Computed values

Experimentally, CuHgSI (Pna21) has a volume of 26.11 Å³/atom (diffraction). At the r2SCAN+rVV10 level, CuHgSI [Pna2₁] shows an average volume per atom of 26 A^3/atom.
According to PET-OMAD-S (machine-learned potential), La₂ScGaC (lanthanum scandium gallium carbide) [P4/mmm] has an average volume per atom of 24 A^3/atom.
According to r2SCAN+rVV10, Rb5PTe [P4/mmm] has an average volume per atom of 41 A^3/atom.
According to r2SCAN+rVV10, MgSb₂S₄ [R3̄m] has an average volume per atom of 23 A^3/atom.
At the r2SCAN+U level, Mn2FeAlO6 [P1] shows an average volume per atom of 10 A^3/atom.
According to r²SCAN, ZnTiO3 [R-3c] has an average volume per atom of 10 A^3/atom.
At the r²SCAN level, the K-Na-Ba-Sn compound KNaBaSn [F4̄3m] shows an average volume per atom of 36 A^3/atom.
At the PBEsol level, Mg2SnO4 [Pbam] shows an average volume per atom of 11 A^3/atom.